{"formula": "DyAgSn", "sg": "P63mc", "xc": "DFT (r2SCAN)", "Dy 5d PDOS per atom integrated over occupied states": 2.2, "dysprosium 5d band centre (filled states only, Fermi level at zero) [eV]": -2.60, "Ag 4d PDOS per atom integrated over occupied states": 9.7, "silver 4d band centre (filled states only, Fermi level at zero) [eV]": -5.61, "Sn 5s PDOS per atom integrated over occupied states": 1.4, "tin 5s band centre (filled states only, Fermi level at zero) [eV]": -8.01}
{"formula": "CsRb₂Ca₂Cl₇", "sg": "No. 139", "xc": "r2SCAN+rVV10", "convex hull distance ΔE_hull [meV/atom]": 13, "cohesion energy [eV per atom]": 3.93, "crystal density [g cm⁻³]": 2.74}
{"formula": "K₂UTe₂Se", "sg": "No. 12", "xc": "r2SCAN+rVV10", "U spin moment magnitude (with SOC) [μB]": 1.98, "total spin mag. moment incl. SO coupling [μB per formula unit]": 1.91}
{"formula": "Ba₃Mo₂O₈", "sg": "No. 5", "xc": "r2SCAN+U", "Ba 5p PDOS per atom integrated over occupied states": 5.9, "occupied Ba 5p band centre relative to the VBM [eV]": -12.88, "Mo 4d PDOS per atom integrated over occupied states": 3.6, "occupied Mo 4d band centre relative to the VBM [eV]": -5.42, "O 2p PDOS per atom integrated over occupied states": 4.9, "occupied O 2p band centre relative to the VBM [eV]": -4.30}
{"formula": "ScP₂S₆", "sg": "No. 146", "xc": "r2SCAN+rVV10", "avg. Im ε_inter for λ from 800 to 2500 nm": 5.3}
{"formula": "Bi5Cu4S10", "sg": "C2/m", "xc": "DFT (r2SCAN)", "mean atomic volume [Å³ per atom]": 22.0, "lab value": "volume = 22.17 Å³/atom (diffraction)"}
{"formula": "scheelite-type EuWO₄", "xc": "DFT (r2SCAN)", "Eu spin moment magnitude (with SOC) [μB]": 6.62, "total spin mag. moment incl. SO coupling [μB per formula unit]": 6.97}
{"formula": "K₄Sr₂SiP₄", "sg": "No. 9", "xc": "r2SCAN+rVV10", "energy separation ΔE to the next valence band [eV]": 0.01}
{"formula": "K₂FeP₂O₆", "sg": "No. 12", "xc": "hybrid DFT (HSE06)", "maximum absolute local magnetic moment on Fe (atomic-sphere integration) [μB]": 3.52}
{"formula": "α-Al₄SiC₄", "case": "+3% uniaxial strain parallel to [11̄00]", "xc": "hybrid DFT (HSE06)", "theoretical band gap E_g [eV]": 1.69, "lab value": "unstrained Al4SiC4 (hexagonal, P63mc): band gap = 2.4 eV (single crystal, UV-Vis-NIR transmittance)"}
{"formula": "(010)-oriented Ba₂InSbSe₅ surface", "sg": "No. 36", "case": "Se-terminated, with Se beneath", "xc": "r2SCAN+rVV10", "surface energy [J/m^2]": 0.58}
{"formula": "CoPO4", "sg": "Pnma", "xc": "r2SCAN+U", "energy offset ΔE to the next same-spin valence band [eV]": 0.00}
{"formula": "Pm-3m YPt3(111) on R-3c Ga2O3(0001)", "xc": "r2SCAN+rVV10 with HSE06 band edges", "remark": "this method failed a lab check: a barrier's change between two metals on one substrate", "n-SBH [eV]": 0.88, "p-SBH [eV]": 3.75}
{"formula": "SrAl2O4", "sg": "P21", "xc": "DFT (r2SCAN)", "mean atomic volume [Å³ per atom]": 13.7, "lab value": "volume = 13.71 Å³/atom (diffraction)"}
{"formula": "SnPb₃Se₂Te₂", "sg": "No. 65", "xc": "MACE-MPA-0 (machine-learned potential)", "lowest zone-centre optic mode frequency (negative when imaginary) [1/cm]": -71.95}
{"formula": "ordered Al₀.₇₅Ga₀.₂₅O", "sg": "No. 5", "case": "+1% biaxial strain parallel to (001)", "xc": "DFT (PBEsol)", "lowest photon energy hν with α ≥ 10 μm⁻¹ [eV]": 2.593, "power reflection coefficient at 589 nm [%]": 17.47, "optical constant n at 589 nm": 2.436, "absorption index k at 589 nm": 0.000, "optical constant n at 193 nm": 2.092, "absorption index k at 193 nm": 0.854}